Computed values

DFT (PBE) run on cubic Ti3AlN in Pm-3m finished: computed bandgap = 0.00 eV
DFT (r2SCAN) run on rhombohedral MgZr3Te6 in R-3 finished: B_0 = 40 GPa
rVV10 run on rhombohedral GeBi2Te4 in R-3m, 2D form, thickness of 2 layers finished: energy of cleavage = 0.41 J m⁻²
GFN1-xTB (tight binding) run on B20 CoSi in P213, P = 1.5 GPa finished: volume = 11.4 A^3/atom
DFT (r2SCAN) run on hexagonal SrPdSb in P63/mmc finished: minimum over directions of the r2SCAN phonon-limited resistivity ρ at room temperature = 22.25 uOhm cm, r2SCAN electrical resistivity anisotropy ratio (max/min) = 15.83, ρ_ph(77 K) from Ziman's formula with r2SCAN = 6.93 uOhm cm, r2SCAN phonon-limited TCR at room temperature = 0.34 % per K, Drude momentum relaxation time at room temperature calculated with r²SCAN = 7.4 fs, unscreened plasma frequency ω_p from the r²SCAN functional = 4.51 eV
DFT (PBEsol) run on hexagonal YMgGe in P63/mmc finished: volume = 21.0 A^3/atom
revPBE+D3 run on monoclinic Zn2GeSiN4 in Pc, neutral V_N center (site 2 of 4), 32-atom supercell, elemental reference states (remark: doubtful: it includes the strain energy of another functional's geometry) finished: defect formation enthalpy ΔH_f = 4.17 eV
DFT (r2SCAN) run on hexagonal Pt2CdBi in P-6m2 finished: calculated density = 13.82 g/cc, decomposition energy ΔE_d (compound minus competing phases) = 41 meV/atom, cohesive energy (E_coh) = 3.98 eV per atom, density of states at the Fermi level = 0.41 per eV per atom
DFT (r2SCAN) run on CdMg2N2 in P-3m1 finished: lowest zone-center optical phonon frequency (negative if imaginary) = 102.6 cm⁻¹
DFT (PBEsol) run on tetragonal Hf4PtAg in P4/mmm finished: superconducting coherence length in the clean limit = 2139 nm, λ⟨ω²⟩ = 53 meV², clean-limit London penetration depth = 61 nm, logarithmic average phonon frequency ω_log = 9.3 meV
r2SCAN+rVV10 run on orthorhombic Ba3SbI3 in Pmmm finished: magnetic moment per atom = 0.00 μB per atom
DFT (r2SCAN) run on Hf2TiCN2 in P-3m1 finished: B_0 = 266 GPa
r2SCAN, of the electrons alone, at long wavelengths run on trigonal KNa3(SO4)2 in P-3 finished: refractive index n = 1.499, birefringence Δn = 0.005
r2SCAN+rVV10 run on Cs2CuO2 in P42/mbc finished: calculated density = 5.32 g/cc, decomposition energy ΔE_d (compound minus competing phases) = 155 meV/atom, cohesive energy (E_coh) = 3.34 eV per atom
SevenNet-0 (machine-learned potential) run on trigonal In3Ga2Al3N8 in P3m1, [11-20] axis strained uniaxially by -2.4% finished: strain energy = 4.896 meV/atom, axial stress under uniaxial loading (tensile positive) = -5.122 GPa
HSE06+D3 run on rhombohedral CsGeBr3 in R3m finished: computed bandgap = 1.56 eV
PET-OMAD-S (machine-learned potential) run on HfRh3 in Pm-3m finished: volume = 14.7 A^3/atom; vs observed: volume 14.96 Å³/atom (diffraction)
DFT (r2SCAN) run on monoclinic KTaW2O9 in Cm finished: magnetic moment per atom = 0.00 μB per atom
DFT (PBE) run on monoclinic CuInW2O8 in P2, [001] axis strained uniaxially by -1% (remark: doubtful) finished: hole effective mass m_h* harmonically averaged over directions = 3.004 m₀
SevenNet-0 (machine-learned potential) run on cubic CeO2, biaxially strained by -2% in the (001) plane finished: lowest zone-center optical phonon frequency (negative if imaginary) = 250.3 cm⁻¹
DFT (r2SCAN) run on trigonal LaTiSbO6 in P312 finished: B_0 = 145 GPa
GFN1-xTB (tight binding) run on graphite (C) in P63/mmc, +4.5% shear, axes [1-100] and [11-20] finished: strain energy = 21.53 meV/atom, shearing stress (τ) = 18.30 GPa
DFT (PBEsol) run on AgIn in P-3m1 finished: lowest zone-center optical phonon frequency (negative if imaginary) = 36.69 cm⁻¹
DFT (PBEsol) run on CsCl-type TaW, 1/1 superlattice finished: electron-phonon mass enhancement parameter λ = 0.406, conduction-electron mean free path at room temperature = 12.54 nm
r2SCAN+rVV10 run on rhombohedral NaTh3Bi2Sb2 in R-3m finished: calculated density = 8.52 g/cc, cohesive energy (E_coh) = 4.65 eV per atom, density of states at the Fermi level = 0.33 per eV per atom
G0W0 with spin-orbit coupling run on scheelite-type NaIO4 in I41/a finished: computed bandgap = 5.04 eV
PBE+D3(BJ) run on AlBNP in R3m, +1.5% shear strain between [1-100] and [0001] finished: polycrystalline shear modulus in the Voigt-Reuss-Hill approximation = 120.3 GPa, Hill Young's modulus E_H = 292.8 GPa, strain energy = 0.669 meV/atom, shearing stress (τ) = 1.250 GPa, Poisson's ratio from the Hill-averaged bulk and shear moduli = 0.217
r2SCAN+rVV10, for the best-conducting or the mean polarisation run on monoclinic Y6B7F6 in C2/m finished: energy ħω_pl of the lowest plasma resonance (highest-conductivity or mean polarisation) = 1.96 eV
HSE06+D3 run on rhombohedral Sn2P2Se6 in R-3 finished: E_f = -0.25 eV per atom
DFT (r2SCAN) run on orthorhombic TlZnMoO4(OH) in Pnma finished: computed bandgap = 3.36 eV
DFT (PBEsol) run on CdMgV2O7 in C2 finished: E_f = -2.38 eV per atom
DFT (PBEsol) run on MoP in P-6m2, +0.8% uniaxial strain along [0001] finished: electrical resistivity at 300 K = 10.4 uOhm cm